Formula  Symmetry  Case  measured  Functional  Result
Al₄SnO₇  No. 31  T = 600 K  -  r²SCAN  κ_ph 4.1 W m⁻¹ K⁻¹; lattice thermal conductivity κ_l in the absence of isotopic disorder 4.1 W m⁻¹ K⁻¹; lattice thermal conductivity including grain-boundary scattering (100 nm grains) 3.0 W m⁻¹ K⁻¹; lattice heat diffusivity 1.5 mm²/s; C_V/V 2.71 MJ/(m³ K); specific-heat-weighted anharmonic phonon linewidth in percent of frequency 2.4
CsSmSiS4  P212121  at 600 K  -  r2SCAN+rVV10  a-axis phonon thermal conductivity κ_ph 0.54 W m⁻¹ K⁻¹; lattice contribution to the b-axis thermal conductivity 0.81 W m⁻¹ K⁻¹; κ_L,c 0.32 W m⁻¹ K⁻¹
WMoSeS₃  No. 156  T = 600 K  -  r2SCAN+rVV10  a-axis phonon thermal conductivity κ_ph 53 W m⁻¹ K⁻¹; lattice contribution to the b-axis thermal conductivity 53 W m⁻¹ K⁻¹; κ_L,c 0.69 W m⁻¹ K⁻¹
BaFe2(PO4)2  P1  at 300 K  -  r2SCAN+U  a-axis phonon thermal conductivity κ_ph 3.5 W m⁻¹ K⁻¹; lattice contribution to the b-axis thermal conductivity 3.7 W m⁻¹ K⁻¹; κ_L,c 1.9 W m⁻¹ K⁻¹
AlF₃  No. 204  T = 300 K  AlF3 (phase not stated): thermal conductivity = 0.31 W/(m K) (cross-plane, 0.194-0.544 um film on sapphire)  r²SCAN  κ_ph 15 W m⁻¹ K⁻¹; lattice thermal conductivity κ_l in the absence of isotopic disorder 15 W m⁻¹ K⁻¹; lattice thermal conductivity including grain-boundary scattering (100 nm grains) 13 W m⁻¹ K⁻¹; lattice heat diffusivity 5.4 mm²/s; C_V/V 2.79 MJ/(m³ K); specific-heat-weighted anharmonic phonon linewidth in percent of frequency 1.2
chalcopyrite CuGaTe₂  No. 122  T = 600 K  -  r2SCAN+rVV10  a-axis phonon thermal conductivity κ_ph 5.6 W m⁻¹ K⁻¹; lattice contribution to the b-axis thermal conductivity 5.6 W m⁻¹ K⁻¹; κ_L,c 5.6 W m⁻¹ K⁻¹
KGdTe₂  No. 166  T = 300 K  -  r2SCAN+rVV10  a-axis phonon thermal conductivity κ_ph 3.8 W m⁻¹ K⁻¹; lattice contribution to the b-axis thermal conductivity 3.8 W m⁻¹ K⁻¹; κ_L,c 2.0 W m⁻¹ K⁻¹
Ba₂MnSe₃  No. 62  T = 600 K  -  r2SCAN+rVV10  κ_ph 0.98 W m⁻¹ K⁻¹; lattice thermal conductivity κ_l in the absence of isotopic disorder 0.99 W m⁻¹ K⁻¹; lattice thermal conductivity including grain-boundary scattering (100 nm grains) 0.85 W m⁻¹ K⁻¹; lattice heat diffusivity 0.72 mm²/s; C_V/V 1.37 MJ/(m³ K); specific-heat-weighted anharmonic phonon linewidth in percent of frequency 3.1
Na2Mo2O7  Cmce  at 300 K  -  r²SCAN  κ_ph 1.6 W m⁻¹ K⁻¹; lattice thermal conductivity κ_l in the absence of isotopic disorder 1.7 W m⁻¹ K⁻¹; lattice thermal conductivity including grain-boundary scattering (100 nm grains) 1.5 W m⁻¹ K⁻¹; lattice heat diffusivity 0.74 mm²/s; C_V/V 2.22 MJ/(m³ K); specific-heat-weighted anharmonic phonon linewidth in percent of frequency 4.1
Y2NiRhO6  P21/c  at 600 K  -  r2SCAN+U  κ_ph 2.8 W m⁻¹ K⁻¹; lattice thermal conductivity κ_l in the absence of isotopic disorder 2.8 W m⁻¹ K⁻¹; lattice thermal conductivity including grain-boundary scattering (100 nm grains) 2.3 W m⁻¹ K⁻¹; lattice heat diffusivity 0.81 mm²/s; C_V/V 3.46 MJ/(m³ K); specific-heat-weighted anharmonic phonon linewidth in percent of frequency 4.3
Ca₂MgAsP  No. 36  T = 300 K  -  r²SCAN  a-axis phonon thermal conductivity κ_ph 4.7 W m⁻¹ K⁻¹; lattice contribution to the b-axis thermal conductivity 2.7 W m⁻¹ K⁻¹; κ_L,c 3.3 W m⁻¹ K⁻¹
Gd₂SCl₄  No. 15  T = 300 K  -  r²SCAN  a-axis phonon thermal conductivity κ_ph 0.81 W m⁻¹ K⁻¹; lattice contribution to the b-axis thermal conductivity 0.92 W m⁻¹ K⁻¹; κ_L,c 1.5 W m⁻¹ K⁻¹
ordered inverse spinel Mg₂SnO₄  No. 91  T = 600 K  -  r²SCAN  κ_ph 7.7 W m⁻¹ K⁻¹; lattice thermal conductivity κ_l in the absence of isotopic disorder 7.8 W m⁻¹ K⁻¹; lattice thermal conductivity including grain-boundary scattering (100 nm grains) 4.5 W m⁻¹ K⁻¹; lattice heat diffusivity 2.3 mm²/s; C_V/V 3.31 MJ/(m³ K); specific-heat-weighted anharmonic phonon linewidth in percent of frequency 2.1
Sr₃As₄  No. 43  T = 600 K  -  r2SCAN+rVV10  κ_ph 0.99 W m⁻¹ K⁻¹; lattice thermal conductivity κ_l in the absence of isotopic disorder 0.99 W m⁻¹ K⁻¹; lattice thermal conductivity including grain-boundary scattering (100 nm grains) 0.82 W m⁻¹ K⁻¹; lattice heat diffusivity 0.68 mm²/s; C_V/V 1.45 MJ/(m³ K); specific-heat-weighted anharmonic phonon linewidth in percent of frequency 4.0
Li₄Ta₃NbO₁₂  No. 146  T = 300 K  -  r²SCAN  κ_ph 4.6 W m⁻¹ K⁻¹; lattice thermal conductivity κ_l in the absence of isotopic disorder 4.6 W m⁻¹ K⁻¹; lattice thermal conductivity including grain-boundary scattering (100 nm grains) 3.6 W m⁻¹ K⁻¹; lattice heat diffusivity 1.5 mm²/s; C_V/V 2.98 MJ/(m³ K); specific-heat-weighted anharmonic phonon linewidth in percent of frequency 2.7
SnS  No. 19  T = 300 K  SnS (Pnma): thermal conductivity = 1.918 W/(m K) (polycrystal, 99% dense, 323 K, total conductivity from thermal diffusivity)  r2SCAN+rVV10  κ_ph 1.4 W m⁻¹ K⁻¹; lattice thermal conductivity κ_l in the absence of isotopic disorder 1.4 W m⁻¹ K⁻¹; lattice thermal conductivity including grain-boundary scattering (100 nm grains) 1.0 W m⁻¹ K⁻¹; lattice heat diffusivity 0.87 mm²/s; C_V/V 1.55 MJ/(m³ K); specific-heat-weighted anharmonic phonon linewidth in percent of frequency 2.8
Fe2O3  Pna21  at 600 K  -  r2SCAN+U  a-axis phonon thermal conductivity κ_ph 2.8 W m⁻¹ K⁻¹; lattice contribution to the b-axis thermal conductivity 2.2 W m⁻¹ K⁻¹; κ_L,c 1.9 W m⁻¹ K⁻¹
α-NaCuPO₄  -  T = 300 K  -  r²SCAN  κ_ph 1.6 W m⁻¹ K⁻¹; lattice thermal conductivity κ_l in the absence of isotopic disorder 1.7 W m⁻¹ K⁻¹; lattice thermal conductivity including grain-boundary scattering (100 nm grains) 1.5 W m⁻¹ K⁻¹; lattice heat diffusivity 0.67 mm²/s; C_V/V 2.46 MJ/(m³ K); specific-heat-weighted anharmonic phonon linewidth in percent of frequency 4.2
In₇GaO₁₂  No. 15  T = 600 K  -  r²SCAN  a-axis phonon thermal conductivity κ_ph 4.5 W m⁻¹ K⁻¹; lattice contribution to the b-axis thermal conductivity 4.5 W m⁻¹ K⁻¹; κ_L,c 4.6 W m⁻¹ K⁻¹
YNbO₄  No. 141  T = 300 K  -  r²SCAN  a-axis phonon thermal conductivity κ_ph 3.2 W m⁻¹ K⁻¹; lattice contribution to the b-axis thermal conductivity 3.2 W m⁻¹ K⁻¹; κ_L,c 3.6 W m⁻¹ K⁻¹
Li₄SrN₂  No. 141  T = 600 K  -  r²SCAN  κ_ph 4.0 W m⁻¹ K⁻¹; lattice thermal conductivity κ_l in the absence of isotopic disorder 4.1 W m⁻¹ K⁻¹; lattice thermal conductivity including grain-boundary scattering (100 nm grains) 3.6 W m⁻¹ K⁻¹; lattice heat diffusivity 1.5 mm²/s; C_V/V 2.78 MJ/(m³ K); specific-heat-weighted anharmonic phonon linewidth in percent of frequency 5.5
CaPo  No. 225  T = 600 K  -  r2SCAN+rVV10  κ_ph 4.0 W m⁻¹ K⁻¹; lattice thermal conductivity κ_l in the absence of isotopic disorder 4.0 W m⁻¹ K⁻¹; lattice thermal conductivity including grain-boundary scattering (100 nm grains) 2.7 W m⁻¹ K⁻¹; lattice heat diffusivity 3.4 mm²/s; C_V/V 1.20 MJ/(m³ K); specific-heat-weighted anharmonic phonon linewidth in percent of frequency 4.5
Cs₂KCuF₆ double perovskite  -  T = 300 K  -  r²SCAN  κ_ph 1.4 W m⁻¹ K⁻¹; lattice thermal conductivity κ_l in the absence of isotopic disorder 1.4 W m⁻¹ K⁻¹; lattice thermal conductivity including grain-boundary scattering (100 nm grains) 1.2 W m⁻¹ K⁻¹; lattice heat diffusivity 0.69 mm²/s; C_V/V 2.07 MJ/(m³ K); specific-heat-weighted anharmonic phonon linewidth in percent of frequency 5.0
Mg₂Al₂Te₂Se₃  No. 164  T = 300 K  -  r2SCAN+rVV10  a-axis phonon thermal conductivity κ_ph 4.7 W m⁻¹ K⁻¹; lattice contribution to the b-axis thermal conductivity 4.7 W m⁻¹ K⁻¹; κ_L,c 0.71 W m⁻¹ K⁻¹
InGa₃N₄  No. 156  T = 300 K  In0.25Ga0.75N (alloy, P63mc): thermal conductivity = 2.8 W/(m K) (film, 608 nm, 295 K, time-domain thermoreflectance)  r²SCAN  κ_ph 85 W m⁻¹ K⁻¹; lattice thermal conductivity κ_l in the absence of isotopic disorder 95 W m⁻¹ K⁻¹; lattice thermal conductivity including grain-boundary scattering (100 nm grains) 30 W m⁻¹ K⁻¹; lattice heat diffusivity 35 mm²/s; C_V/V 2.43 MJ/(m³ K); specific-heat-weighted anharmonic phonon linewidth in percent of frequency 0.29
In₂WO₆  No. 136  T = 600 K  -  r²SCAN  a-axis phonon thermal conductivity κ_ph 5.5 W m⁻¹ K⁻¹; lattice contribution to the b-axis thermal conductivity 5.5 W m⁻¹ K⁻¹; κ_L,c 5.7 W m⁻¹ K⁻¹
BeCN2  I-42d  at 300 K  -  r²SCAN  a-axis phonon thermal conductivity κ_ph 20 W m⁻¹ K⁻¹; lattice contribution to the b-axis thermal conductivity 20 W m⁻¹ K⁻¹; κ_L,c 34 W m⁻¹ K⁻¹
VO  Pmmn  at 300 K  -  r2SCAN+U  a-axis phonon thermal conductivity κ_ph 74 W m⁻¹ K⁻¹; lattice contribution to the b-axis thermal conductivity 62 W m⁻¹ K⁻¹; κ_L,c 56 W m⁻¹ K⁻¹
CaP₂N₄  No. 9  T = 300 K  -  r²SCAN  a-axis phonon thermal conductivity κ_ph 6.5 W m⁻¹ K⁻¹; lattice contribution to the b-axis thermal conductivity 5.3 W m⁻¹ K⁻¹; κ_L,c 8.7 W m⁻¹ K⁻¹
Cu(OH)F  No. 14  T = 300 K  -  r2SCAN+rVV10  κ_ph 7.6 W m⁻¹ K⁻¹; lattice thermal conductivity κ_l in the absence of isotopic disorder 7.7 W m⁻¹ K⁻¹; lattice thermal conductivity including grain-boundary scattering (100 nm grains) 5.4 W m⁻¹ K⁻¹; lattice heat diffusivity 2.7 mm²/s; C_V/V 2.81 MJ/(m³ K); specific-heat-weighted anharmonic phonon linewidth in percent of frequency 2.1
double perovskite Sr₂EuRuO₆  -  T = 300 K  -  r²SCAN  κ_ph 3.1 W m⁻¹ K⁻¹; lattice thermal conductivity κ_l in the absence of isotopic disorder 3.1 W m⁻¹ K⁻¹; lattice thermal conductivity including grain-boundary scattering (100 nm grains) 2.3 W m⁻¹ K⁻¹; lattice heat diffusivity 1.2 mm²/s; C_V/V 2.45 MJ/(m³ K); specific-heat-weighted anharmonic phonon linewidth in percent of frequency 2.8
HfSnO₄  No. 65  T = 300 K  -  r²SCAN  a-axis phonon thermal conductivity κ_ph 27 W m⁻¹ K⁻¹; lattice contribution to the b-axis thermal conductivity 25 W m⁻¹ K⁻¹; κ_L,c 47 W m⁻¹ K⁻¹